Os
First electron affinity: 1.08 eV

N
First electron affinity: no stable anion